Task: estimate the r²SCAN+rVV10 result for Cs2NaZrI6 (space group C2/m).
Answer: net moment 0.00 μB per atom

Task: estimate the rVV10 result for Mn4AlC2As (space group P-6m2) (spins ferromagnetic).
Answer: net moment 0.85 μB per atom

Task: estimate the r2SCAN result for the niobium silicide Nb8Si (space group P4/mmm).
Answer: net moment 0.00 μB per atom

Task: estimate the r²SCAN+U result for the iron oxide Fe21O23 (space group P1).
Answer: net moment 0.00 μB per atom

Task: estimate the r2SCAN result for VWSn (space group I4/mmm).
Answer: net moment 0.26 μB per atom

Task: estimate the r²SCAN+rVV10 result for Ba2UTaS6 (space group R-3m).
Answer: net moment 0.00 μB per atom

Q: What does r2SCAN give for intermetallic ZrNi9Al2 (space group P4/mmm)?
A: The net moment is 0.13 μB per atom.

Task: estimate the HSEsol result for the scandium gold antimonide Sc3Au3Sb4 (space group I-43d).
Answer: net moment 0.00 μB per atom

Q: What does r²SCAN+rVV10 give for VSnTeS2Se (space group Cm) (on the lattice of NbSnTeS2Se)?
A: The net moment is 0.19 μB per atom.

Q: What does r²SCAN+rVV10 give for SrP6N12H4 (space group Fmm2)?
A: The net moment is 0.00 μB per atom.

Task: estimate the r2SCAN result for Sc3ZnIn2 (space group P4/mmm).
Answer: net moment 0.00 μB per atom

Q: What does rVV10 give for GdFe3(BO3)4 (space group R32) (remark: in its own antiferromagnetic order)?
A: The net moment is 0.00 μB per atom.

Q: What does HSE06 give for the magnesium cadmium oxide MgCd4O5 (space group I-4)?
A: The net moment is 0.00 μB per atom.

Task: estimate the r2SCAN result for the cesium oxide Cs2O (space group P42/mnm).
Answer: net moment 0.00 μB per atom

Task: estimate the r2SCAN result for the hafnium molybdenum silicide HfMoSi (space group Pnma).
Answer: net moment 0.00 μB per atom

Q: What does r2SCAN give for the strontium iron molybdenum oxide Sr2FeMoO6 (space group I4/m)?
A: The net moment is 0.40 μB per atom.
When Sr2FeMoO6 (I4/m) is measured, the saturation moment per atom is 0.345 μB (polycrystal, 8 K, SQUID magnetometry).